Simulation summary

Compound; Symmetry; System; Functional; Remark; Result; experiment
BaCr2As2; I4/mmm; -; DFT-PBEsol; -; phonon-limited resistivity at 300 K 67 μΩ cm; resistivity 136 μΩ cm (ThCr2Si2 type tetragonal, single crystal, in the basal plane, 300 K, electrical transport)
chalcopyrite lithium aluminum telluride; -; Al_Te; DFT-HSE06; further charges may be stable; "transition level above valence band (+3/+1) 0.47 eV; transition level below conduction band (+3/+1) 2.61 eV; transition level above valence band (+1/0) 1.51 eV; transition level below conduction band (+1/0) 1.57 eV; transition level above valence band (0/-1) 2.09 eV; transition level below conduction band (0/-1) 0.99 eV"; -
RhCuIn3; I4mm; -; PET-OMat-S (machine-learned potential); -; lowest optical phonon at the zone centre (negative if imaginary) 17.51 cm⁻¹; -
GeIrNb; No. 187; -; MACE-MPA-0 (machine-learned potential); -; bulk modulus 268 GPa; -